First-principles data

With r2SCAN+rVV10, we obtain for a Si atom occupying a C lattice site (site 4 of 4) in Ti4Ta3NbC8 (space group P-1) (1 in 16) a DOS within ~0.4 eV of E_F of 0.305 states/eV per atom. With r²SCAN, we obtain for SrCd2P2 (space group P-3m1) a mean vibrational wavenumber of the Sr sublattice of 111 1/cm, a mean vibrational wavenumber of the Cd sublattice of 95 1/cm and a mean vibrational wavenumber of the P sublattice of 240 1/cm. With r²SCAN, we obtain for LaRuSn (space group C2/m) a closest La–Ru contact distance of 2.61 angstrom and a closest Ru–Sn contact distance of 2.68 angstrom. With r²SCAN, we obtain for Sr3CuGe3 (space group C2/m) an EFG V_zz (Cu) of 7.65 ×10²¹ V/m², an EFG asymmetry parameter η at the Cu site of 0.08, an abs(C_Q) for Cu of 40.7 MHz and a highest zero-field quadrupole resonance frequency of the Cu nuclei of 20.4 MHz. With r2SCAN+rVV10, we obtain for KFe4HC13O13 (space group Cc) a C 2p orbital occupancy per atom of 2.2, a C 2p-band center vs. VBM (occupied states) of -6.27 eV, an O 2p orbital occupancy per atom of 4.4 and an O 2p-band center vs. VBM (occupied states) of -6.54 eV. With r²SCAN, we obtain for D03 FeCo3 (at 600 K) a third-order force as a percentage of the second-order force for classical thermal displacements of 20, a percent 4-phonon contribution to τ⁻¹ of heat-carrying phonons of 30 and a coherences' conductivity κ_C as a percentage of total lattice thermal conductivity of 3. Calculations on LaMnCrO6 (space group P-31c) with HSE06 yield a largest absolute integrated magnetization in any Mn atomic sphere of 2.59 Bohr magnetons and a largest absolute integrated magnetization in any Cr atomic sphere of 1.08 Bohr magnetons. Calculations on La6BO6N3 (space group Cmcm) with r²SCAN yield a shear modulus μ of 58 GPa and a modulus of elasticity in tension of 152 GPa. With HSE06, we obtain for Sn vacancy in Nb2NiRuSn2 (space group I-42d) an E(+2/+1) - E_VBM of 0.24 eV and an E_CBM - E(+2/+1) of 0.33 eV. Calculations on TaNbO4 (space group I4_1) with r²SCAN yield a bulk modulus K of 242 GPa. With r²SCAN, we obtain for a neutral Mn-on-S antisite in MnS2O6F2 (space group P-3) (33-atom cell, from the pure elements) (remark: doubtful: it includes the strain energy of another functional's geometry) a defect formation energy of 0.49 eV. With r2SCAN+rVV10 with HSE06 band edges, we obtain for Fe on Zn's site in ZnIn2Te3Se (space group P1) (in the growth that favours it most) (remark: further charges may be stable) a ΔE_f(q = +1) with the Fermi energy at the VBM of -0.02 eV, a ΔE_f(q = 0) with the Fermi energy at the VBM of 0.28 eV, a ΔE_f(q = -1) with the Fermi energy at the VBM of 1.66 eV and a ΔE_f(q = -2) with the Fermi energy at the VBM of 4.07 eV. Calculations on La2InO2 (space group I4/mmm) with r²SCAN yield a net spin moment of 0.00 μ_B/atom. With r2SCAN+U, we obtain for Ca2CeMoO6 (space group P21/c) a m_e* (6° from c*) of 8.2 mₑ, an electron effective mass along a direction 6° from [100] of 18 mₑ and an electron effective mass along the b axis of 21 mₑ. With HSE06, we obtain for Mo (space group Fddd) a volume per atom of 15.7 Å3/atom. Measurements on Mo (Im-3m) find a volume of 15.58 Å³/atom (diffraction). Calculations on interstitial Cu (Cu_i) diffusion in zircon-type HfSiO4 (q=+2, unpaired electrons: 1) with RPA+ on r2SCAN's orbitals (remark: this method missed its lab check) yield a migration barrier along [0 0 1] of 0.31 eV. With r2SCAN+SOC, we obtain for ZrPdCuSn (space group F-43m) a DOS within ~0.2 eV of E_F of 0.338 states/eV per atom and an avg. Fermi velocity v_F of 6.756 10⁵ m/s. With r2SCAN+rVV10 with HSE06 band edges, we obtain for CuAlSe2(110)/LaCrO3(100) a VBO (CuAlSe2 relative to LaCrO3) of 1.68 eV and a CBO (CuAlSe2 relative to LaCrO3) of -0.416 eV. With PBEsol, we obtain for YNiC2 (space group Amm2) a formation energy from the elements of -0.41 eV per atom. Calculations on Co6CuPd (space group Pmm2) with r²SCAN yield a DOS within ~0.4 eV of E_F of 0.786 states/eV per atom, a spin polarisation in the vicinity of the Fermi level of -67.07 %, a maximum local spin moment of 1.910 Bohr magnetons and a mixing energy relative to Co3Cu and Co3Pd in the P-6m2 structure of -12.59 meV per atom. With r²SCAN, we obtain for Fr2Si4O9 (space group P6_3/m) an E_ST (hole) of 0.59 eV and a depth of the hole polaron level of 1.95 eV. With r²SCAN, we obtain for Pd2CuGa (space group Fm-3m) a Ga 4p orbital occupancy per atom of 2.3 and an occupied Ga 4p band center relative to the Fermi level of -4.06 eV. Calculations on CaCo2Si2 (space group I4/mmm) (+1% uniaxial strain along [110]) with PBEsol yield a DOS within ~0.2 eV of E_F of 0.437 states/eV per atom, a strain-induced change in total energy of 1.086 meV per atom and a σ_uniaxial (tensile > 0) of 2.364 GPa. With r²SCAN, we obtain for Mg3Ag4In (space group P4/mmm) a spectral width of the hyperbolic regime of 0.00 eV and a mean interband ε″ (800–2500 nm) of 15. Calculations on KPaPd2Sb2 (space group P-3m1) with r2SCAN+rVV10 yield a calculated energy gap of 0.09 eV. Calculations on a Fe atom occupying a Sb lattice site in beta-Sb2O3 with HSE06 (remark: further charges may be stable) yield an E(+1/0) - E_VBM of 0.15 eV, a donor ionization energy (+1/0) of 3.05 eV, an acceptor ionization energy (0/-1) of 0.82 eV, an E_CBM - E(0/-1) of 2.37 eV, an E(-1/-3) - E_VBM of 3.15 eV and an E_CBM - E(-1/-3) of 0.05 eV. Calculations on BiZnVO5 (space group P2_1/c) with r2SCAN shifted to the HSE06 gap yield a n_∞ of 2.15, an electronic part of the relative permittivity (ε_el) of 4.62, a real part of the complex refractive index at 589 nm of 2.22, a long-wavelength birefringence of 0.071, a birefringence Δn at 589 nm of 0.085 and a ν_d of 21. Calculations on Pa2H2SeS2 (space group R-3m) with HSE06 yield a calculated energy gap of 1.15 eV. Calculations on the (10-14) face of Mg2SeS (space group R-3m) with r²SCAN yield a γ_surf of 0.43 J m⁻². With PBEsol, we obtain for an Ag atom occupying an Au lattice site (14-fold site) in Ca3ScAu4 (space group P4/mmm) (1 in 16) a DOS within ~0.4 eV of E_F of 0.597 states/eV per atom. Calculations on BaNi6Cr6GeO18 (space group R-3) with r²SCAN yield a B of 171 GPa, a shear modulus μ of 98 GPa and a modulus of elasticity in tension of 247 GPa. With r²SCAN, we obtain for Li3OsO4 (space group P2/c) an avg. Bader vol. (Li) of 2.9 Å^3, an avg. Bader vol. (Os) of 10.8 Å^3 and an avg. Bader vol. (O) of 13.2 Å^3.